Calculations on neutral antisite As on the N sublattice (As(N)) in Al3N2As [Imm2] (simulation box of 30 atoms) with PBE+D3(BJ) yield a DOS within ~0.4 eV of E_F of 0.131 states/eV per atom. With r2SCAN meta-GGA, we obtain for ZrPt3Se8 [P2/m] (+1.6% biaxial strain in the (001) plane, other dimensions held) a DOS within ~0.4 eV of E_F of 0.205 states/eV per atom. With vdW-DF, we obtain for Co5Ni3Ge4 [Pmm2] a DOS within ~0.4 eV of E_F of 0.875 states/eV per atom and a largest atomic spin magnetic moment of 0.001 Bohr magnetons. Calculations on rock-salt tantalum monocarbide [Fm-3m] with WC (remark: doubtful) yield a DOS within ~0.4 eV of E_F of 0.308 states/eV per atom. With revPBE, we obtain for Fe4NiPd3B8 [Cm] (remark: doubtful) a DOS within ~0.4 eV of E_F of 0.395 states/eV per atom. Calculations on a C dopant on a P site (C(P)) (next to 1 Mo, 3 Ta and 2 W) in TaWMoP3 [Cm] (16.7% C-doped) with DFT (PBEsol) yield a DOS within ~0.4 eV of E_F of 0.375 states/eV per atom. With DFT-LDA, we obtain for CaCd [R-3m] a DOS within ~0.4 eV of E_F of 0.634 states/eV per atom. Calculations on aluminium [Fm-3m] with DFT (PBE) yield a DOS within ~0.4 eV of E_F of 0.417 states/eV per atom. With r2SCAN meta-GGA, we obtain for Ba2LaCu2TlO7 [Pmm2] a DOS within ~0.4 eV of E_F of 0.133 states/eV per atom. With DFT (PBEsol), we obtain for NbW2TiSe8 [P3m1] a DOS within ~0.4 eV of E_F of 0.348 states/eV per atom. Calculations on a Te dopant on an As site (Te(As)) (next to 1 Ga and 3 In) in InGa2As2Sb [P3m1] (25% Te-doped) with RPBE yield a DOS within ~0.4 eV of E_F of 0.261 states/eV per atom. With AM05, we obtain for hcp magnesium metal [P63/mmc] (remark: doubtful) a DOS within ~0.4 eV of E_F of 0.372 states/eV per atom. Calculations on the (11-20) facet of gallium(III) arsenide [P63/mmc] (3.8 Å thin film) with DFT (PBE) (remark: doubtful) yield a DOS within ~0.4 eV of E_F of 0.483 states/eV per atom. With DFT-LDA, we obtain for barium metal-I a DOS within ~0.4 eV of E_F of 1.343 states/eV per atom. With DFT-LDA, we obtain for ScTiN2 [P4/nmm] (m/n superlattice, m = 2, n = 2) a DOS within ~0.4 eV of E_F of 0.272 states/eV per atom. With rSCAN, we obtain for rock-salt hafnium monocarbide [Fm-3m] a DOS within ~0.4 eV of E_F of 0.127 states/eV per atom. Calculations on TiIn2 [P4/mmm] with DFT (PBEsol) yield a DOS within ~0.4 eV of E_F of 0.851 states/eV per atom, a spin polarization P close to the Fermi level of 1.70 % and a largest atomic spin magnetic moment of 0.372 Bohr magnetons. Calculations on MgMn6Al2GaAs3 [P-6m2] with DFT (PBE) yield a DOS within ~0.4 eV of E_F of 0.639 states/eV per atom, a spin polarization P close to the Fermi level of -10.59 %, a largest atomic spin magnetic moment of 2.177 Bohr magnetons and an excess enthalpy over a mechanical mixture of P-6m2 MgMn6Ga3As3 and P-6m2 MgMn6Al3As3 of 2.282 meV atom⁻¹. Calculations on AlB2-type TiB2 [P6/mmm] with DFT (PBEsol) yield a DOS within ~0.4 eV of E_F of 0.123 states/eV per atom, a Hill-averaged shear modulus G_H of 272.0 GPa, an isotropic Young's modulus in the Voigt–Reuss–Hill (VRH) scheme of 608.4 GPa, an elastic stiffness constant C11 of 679.8 GPa, an elastic stiffness constant C12 of 70.52 GPa and an elastic stiffness constant C13 of 108.2 GPa. As measured, TiB2 (P6/mmm) has a shear modulus of 249 GPa (ceramic), a Young's modulus of 540 GPa (ceramic, hot pressed), a C11 of 660 GPa (single crystal, dynamic resonance), a C12 of 48 GPa (single crystal, dynamic resonance) and a C13 of 95.25 GPa (single crystal, 300 K). Calculations on B2 RuAl [Pm-3m] with DFT (PBEsol) yield a DOS within ~0.4 eV of E_F of 0.739 states/eV per atom. With DFT-LDA, we obtain for TaMoS3Se [P3m1] a DOS within ~0.4 eV of E_F of 0.355 states/eV per atom. Calculations on Co10Ag3Pd [Pm] with DFT (PBE) yield a DOS within ~0.4 eV of E_F of 0.993 states/eV per atom, a spin polarization P close to the Fermi level of -67.22 %, a largest atomic spin magnetic moment of 1.806 Bohr magnetons and an excess enthalpy over a mechanical mixture of R-3m Co5Pd2 and R-3m Co5Ag2 of 3.068 meV atom⁻¹. With DFT-LDA, we obtain for InW [Pm-3m] a DOS within ~0.4 eV of E_F of 0.924 states/eV per atom. With AM05, we obtain for Ga substituting for Re in HgReO3 [Pm-3m] (1 in 8) a DOS within ~0.4 eV of E_F of 0.474 states/eV per atom. Calculations on pyrite-type iron ditelluride with TPSS (remark: doubtful) yield a DOS within ~0.4 eV of E_F of 0.241 states/eV per atom. Calculations on TaMo [P4/mmm] (m/n superlattice, m = 3, n = 3) with r2SCAN meta-GGA yield a DOS within ~0.4 eV of E_F of 0.651 states/eV per atom, a Drude plasma energy ħω_p averaged over directions of 6.673 eV, a ħω_p,ab of 7.211 eV, a Drude plasma energy ħω_p along the c axis of 5.439 eV, a product of resistivity and electron mean free path, averaged over directions of 8.009 10⁻¹⁶ Ω m² and a bulk resistivity × MFP, basal plane of 6.853 10⁻¹⁶ Ω m². With MS2, we obtain for Y2LuB6 [R-3m] a DOS within ~0.4 eV of E_F of 0.289 states/eV per atom. Calculations on D022 niobium trialuminide with DFT (PBEsol) yield a DOS within ~0.4 eV of E_F of 0.155 states/eV per atom, a Hill-averaged shear modulus G_H of 110.7 GPa, an isotropic Young's modulus in the Voigt–Reuss–Hill (VRH) scheme of 260.4 GPa, a highest zone-center phonon frequency of the computed cell of 396.2 cm-1, a polycrystalline Poisson's ratio ν (Hill average) of 0.176 and a longitudinal sound velocity v_l (polycrystalline) of 7.813 km/s. With r2SCAN+rVV10, we obtain for Sn2Si4C3Ge3 [P3m1] a DOS within ~0.4 eV of E_F of 0.163 states/eV per atom. With PBE+D3(BJ), we obtain for InSn3 [I4/mmm] (remark: doubtful: the k-mesh, or the interpolation on it, may be too coarse) a DOS within ~0.4 eV of E_F of 0.472 states/eV per atom. Calculations on W2MoN3 [Cm] with rVV10 yield a DOS within ~0.4 eV of E_F of 0.535 states/eV per atom. With AM05, we obtain for RuCo3Si8 [R-3m] a DOS within ~0.4 eV of E_F of 0.363 states/eV per atom.